DFT results

formula	symmetry	case	expt.	theory	result
OsSbTe	P2_1/c, monoclinic	-	-	r2SCAN+rVV10	static permittivity 26
Tl2Pt3S4	Fmmm, orthorhombic	-	-	r²SCAN	energy of formation -0.5 eV per atom
Ra2SrF6	P-3m1, trigonal	-	-	HSE06	net moment 0.0 μB per atom
hexagonal diamond Si	-	-	Si (Fd-3m): volume = 20.02 Å³/atom (diffraction)	SCC-DFTB (tight binding)	volume 20 Å³ per atom
Zn3B7O13Cl boracite	-	-	-	r2SCAN+rVV10	density 3.92 g/cm³; energy above competing phases -32 meV/atom; cohesive energy 6.05 eV/atom
CaCuIn2	Cmcm, orthorhombic	-	-	isotropic Eliashberg theory in PBEsol	superconducting temperature by isotropic Eliashberg theory 0.0 K
Cr3Si	Pm-3n, cubic	-	-	rev-vdW-DF2	density of states within about 0.2 eV of the Fermi level 0.691 states/eV per atom
WTiMoS6	Cm, monoclinic	nanosheet, 2 layers thick	-	PBE+D3(BJ)	cleavage energy 0.6 J/m²
γ-TiAl	-	-	-	GGA-PBE	resistivity times mean free path, ρλ (in the basal plane) 8.186 10⁻¹⁶ Ω m²; resistivity times mean free path, ρλ (along c) 10.22 10⁻¹⁶ Ω m²
Rb2HfBr6	P-3m1, trigonal	-	-	r2SCAN+rVV10	energy of formation -1.8 eV per atom
β-brass (CuZn)	-	under biaxial strain of +2% in the (111) plane	-	GGA-PBEsol	lowest optical phonon at the zone centre (negative if imaginary) 186.8 cm⁻¹
fluorite-type SiO2	Fm-3m, cubic	-	SiO2 (quartz, P3121): band gap = 9.0 eV (approximate)	GW (G0W0 from PBE)	calculated band gap 3.5 eV